Values from experiment

## Li2NiS2O8 (Pbca, Z = 8, 293 K, diffraction)
Experimental results
cell volume V: 1112 Å³

## SmRhIn5 (P4/mmm, Z = 1, single crystal, single-crystal X-ray diffraction)
Experimental results
cell volume V: 158.8 Å³

## K4ZnW3O12 (P-1, Z = 2, diffraction)
Experimental results
cell volume V: 702.5 Å³

## TbVO3 (Pnma, 20 atoms per cell, single crystal, 295 K, single-crystal neutron diffraction)
Experimental results
cell volume V: 226.8 Å³

## SmCuO2 (R-3m, hexagonal axes, Z = 3, powder XRD)
Experimental results
cell volume V: 198.4 Å³

## LuHg3 (Ni3Sn type, hexagonal, P63/mmc, Z = 2)
Experimental results
cell volume V: 175.7 Å³

## Al2SiO5 (P-1, 32 atoms per cell, diffraction)
Experimental results
cell volume V: 294.2 Å³

## C4H9O2NS (P-1, 34 atoms per cell, 255 K, diffraction)
Experimental results
cell volume V: 302.1 Å³